monoclinic As4Se3Te3 (Cm, #8), (100) plane strained biaxially by -3%, remaining dimensions unchanged
functional: rMS-RPBEl
calculated smallest direct gap: 0.433 eV

Te2As2S, sheet
functional: sX-LDA
calculated smallest direct gap: 1.262 eV

monoclinic Zn4Pb4Se2Te3S3 (Pm, #6), constrained to the Pb4Sn4Se2Te3S3 lattice
functional: HSE06
remark: doubtful: a control may not isolate what it is meant to, or may not be quite as described
calculated smallest direct gap: 1.177 eV

monoclinic HgSbO2I (P2_1/m, #11)
functional: AM05+U
calculated smallest direct gap: 1.703 eV

monoclinic C22I14 (C2/m, #12)
functional: PBEsol+D3(BJ)
calculated smallest direct gap: 0.964 eV

monoclinic CuAuCs4As2 (C2/m, #12), ε_[100] = -0.75%, uniaxial
functional: HISS
calculated smallest direct gap: 1.876 eV

rhombohedral InKCl3 (R3, #146), -1% (0001) biaxial strain
functional: HSE06
calculated smallest direct gap: 3.362 eV

triclinic Ag2BaSiS3Se (P1, #1)
functional: HSE06
remark: doubtful
calculated smallest direct gap: 2.481 eV

monoclinic AlPO4 (P2_1, #4)
functional: LDA
calculated smallest direct gap: 5.655 eV

monoclinic YLa3O8 (Cm, #8)
functional: r2SCAN
calculated smallest direct gap: 4.120 eV

monoclinic Au2ScLaO6 (P2/m, #10)
functional: HISS+SOC
calculated smallest direct gap: 2.015 eV

tetragonal TaBiO4 (I4_1/amd, #141)
functional: PBEsol
calculated smallest direct gap: 3.307 eV
experimental value: TaBiO4 (P-1): band gap = 2.77 eV (powder, UV-visible diffuse reflectance)

tetragonal AlGa3P4 (P-4m2, #115), +1.5% (001) biaxial strain
functional: LDA+SOC
calculated smallest direct gap: 1.330 eV

Ta3N5 (Cmcm), +2.25% shear strain between [001] and [010]
functional: HSE06
calculated smallest direct gap: 2.437 eV

tetragonal HgI (I4/mmm, #139)
functional: HSE06+D3
calculated smallest direct gap: 2.761 eV

rhombohedral Sc2MgGeO6 (R3, #146)
functional: HSE06
calculated smallest direct gap: 6.296 eV

cubic SnIn2F6 (Fm-3m, #225)
functional: vdW-DF-cx
calculated smallest direct gap: 3.272 eV

CdSiP2 (I-42d), -2.4% uniaxial strain along [110]
functional: mTASK
calculated smallest direct gap: 2.413 eV
experimental value: unstrained CdSiP2 (chalcopyrite, I-42d): smallest direct gap = 2.75 eV (300 K, electroreflectance)

2H-MoTe2, +0.75% (11-20) biaxial strain
functional: rVV10
calculated smallest direct gap: 0.924 eV
experimental value: unstrained MoTe2 (P63/mmc): smallest direct gap = 1.06 eV (spectroscopic ellipsometry)

monoclinic C28H16S2 (P2_1/c, #14), under an applied pressure of 4.5 GPa
functional: HSE06+D3(BJ)
calculated smallest direct gap: 2.603 eV

rhombohedral ScIn3O6 (R-3, #148), [11-20]–[0001] shear strain: +5.4%
functional: MN12-SX
calculated smallest direct gap: 2.918 eV

tetragonal In7P5As2 (I-4m2, #119), +3% (100) biaxial strain
functional: SCAN+rVV10
remark: doubtful: the gap is so narrow that the bands may be crossed or inverted
calculated smallest direct gap: 0.110 eV

orthorhombic Nb2BaO6 (Pmma, #51), +1.6% (010) biaxial strain
functional: HSE06
calculated smallest direct gap: 3.868 eV
experimental value: unstrained Nb2BaO6 (C2221): band gap = 3.84 eV (powder, diffuse reflectance)

monoclinic ZrSn2HfS8 (C2/m, #12)
functional: HSE06
calculated smallest direct gap: 1.238 eV

orthorhombic TiCaN2 (Pmmn, #59)
functional: HSE06
calculated smallest direct gap: 1.753 eV

Sc3InN4 (Pm-3m), at 1.5 GPa
functional: evGW@r2SCAN
calculated smallest direct gap: 1.570 eV

monoclinic SrAs3 (C2/m, #12), constrained to the BaAs3 lattice
functional: HISS+SOC
remark: doubtful
calculated smallest direct gap: 0.405 eV

triclinic C16H16N2Te4 (P-1, #2)
functional: r2SCAN
calculated smallest direct gap: 0.633 eV

rhombohedral RbBrF2 (R-3m, #166), constrained to the CsBrF2 lattice
functional: SCAN
remark: doubtful: it relaxed to a cell whose proportions differ from the given one's by over 8%
calculated smallest direct gap: 3.666 eV

tetragonal Bi2O2BrI (P4mm, #99), sheet, thickness of 2 layers
functional: HSEsol
calculated smallest direct gap: 2.729 eV
hole mass (harmonic mean over directions): 0.438 m_e

monoclinic Zn3MgTeSe3 (Pm, #6), constrained to the CdZn3TeSe3 lattice
functional: HSE06
calculated smallest direct gap: 2.039 eV

Pb3Hg2Se5 (R3m)
functional: HSE06
calculated smallest direct gap: 1.255 eV